First-principles data

Formula; Symmetry; Case; lab value; Theory; Remark; Result
trigonal AlYbLiF6; P-31c; -; -; r2SCAN shifted to the HSE06 gap; -; "threshold energy for direct absorption of 1 per micrometer 5.00 eV; calculated absorption threshold measured from the band-gap energy 2.04 eV; threshold energy for direct absorption of 10 per micrometer 5.74 eV; α_dir(589 nm) 0.00 per μm; limiting efficiency of a 0.5-micrometre-thick solar cell based on the direct absorption spectrum 0.4 %"
orthorhombic AlPd8Sb2; Immm; -; -; r²SCAN; -; "ε2 at 0.5 eV excluding the intraband (Drude) term 54; ε2 at 0.75 eV excluding the intraband (Drude) term 44; ε2 at 1 eV excluding the intraband (Drude) term 40; ε2 at 1.25 eV excluding the intraband (Drude) term 34; ε2 at 1.5 eV excluding the intraband (Drude) term 27; ε2 at 2 eV excluding the intraband (Drude) term 18"
rhombohedral Al2Ga2Ni3; R-3m; -; -; r²SCAN; -; "ε2 at 3 eV excluding the intraband (Drude) term 11; ε2 at 5 eV excluding the intraband (Drude) term 9.6"
Sc2O2IBr; C2/m; -; -; r2SCAN+rVV10; -; "layer exfoliation energy 13.4 meV Å⁻²; exfoliation energy E_exf 30 meV per atom; ionisation energy I of the free-standing layer 6.71 eV"
monoclinic La5KC2Cl10; P21/c; -; volume = 26.64 Å³/atom (diffraction); r2SCAN+rVV10; -; mean atomic volume 26.4 Å^3/atom
orthorhombic B14Se5; Cmcm; -; -; r2SCAN+rVV10; -; "crystal density 3.71 g/cm³; energy above the lowest-energy combination of other phases 3 meV per atom; atomization energy per atom 5.53 eV atom⁻¹"
a-As44Te56; -; -; -; r2SCAN with HSE06's shift; "a learned potential made the glass; this method failed a lab check: Tauc gap, between like materials"; calculated Tauc gap 0.726 eV
orthorhombic SnMoSb; Fddd; -; -; r²SCAN; -; "Mo 4d orbital occupancy per atom 5.5; occupied Mo 4d band center relative to the Fermi level -2.56 eV; Sn 5s orbital occupancy per atom 1.4; occupied Sn 5s band center relative to the Fermi level -7.45 eV; Sn 5p orbital occupancy per atom 2.5; occupied Sn 5p band center relative to the Fermi level -3.45 eV"
Ca2LaS3; Immm; -; -; r²SCAN; -; "stiffness coefficient c11 119 GPa; stiffness coefficient c12 24.6 GPa; stiffness coefficient c13 59.5 GPa; stiffness coefficient c22 161 GPa; stiffness coefficient c23 23.4 GPa; stiffness coefficient c33 120 GPa"
perovskite TiSmO3; -; calculated at 600 K; -; r2SCAN+U; -; "third-order anharmonic force in classically sampled thermal configurations as a percent of the harmonic force 20; 4ph percentage of the scattering rate of heat-carrying modes 8; percentage contribution of tunneling to thermal conductivity 21"
tetragonal PdRu2Nb; P4/mmm; -; -; r²SCAN; -; "ε2 at 3 eV excluding the intraband (Drude) term 28; ε2 at 5 eV excluding the intraband (Drude) term 8.5"
Cu2OSe; Cmcm; -; -; r²SCAN; -; "ε2 at 0.5 eV excluding the intraband (Drude) term 51; ε2 at 0.75 eV excluding the intraband (Drude) term 28; ε2 at 1 eV excluding the intraband (Drude) term 32; ε2 at 1.25 eV excluding the intraband (Drude) term 29; ε2 at 1.5 eV excluding the intraband (Drude) term 16; ε2 at 2 eV excluding the intraband (Drude) term 10"
rhombohedral Sc2Se3; R-3c; -; Sc2Se3 (Sc2S3 type, orthorhombic, Fddd): density = 4.55 g/cm³ (298 K); r²SCAN; -; "modulus of rigidity 33.3 GPa; E-modulus 86.6 GPa; transverse contraction ratio 0.30; crystal density 4.47 g/cm³; bulk modulus −V(∂P/∂V) 71.8 GPa; universal anisotropy index A^U 0.22"
AgIn2; I41/amd; -; -; r²SCAN; -; "Ag 4d orbital occupancy per atom 9.8; occupied Ag 4d band center relative to the Fermi level -5.24 eV; In 5s orbital occupancy per atom 1.2; occupied In 5s band center relative to the Fermi level -5.24 eV; In 5p orbital occupancy per atom 2.0; occupied In 5p band center relative to the Fermi level -3.42 eV"
MnCu2NiTe4; P-42m; -; -; PET-OMat-S (machine-learned potential); -; bulk modulus K 21 GPa
rhombohedral InCdPS; R3m; S 2p XPS peak, reference: 2H-TaS2, in space group 194; -; r²SCAN; -; "BE relative to the VBM 161.07 eV; core-level shift 0.26 eV; initial-state core-level shift -0.15 eV; screening correction to the initial-state core-level shift 0.42 eV"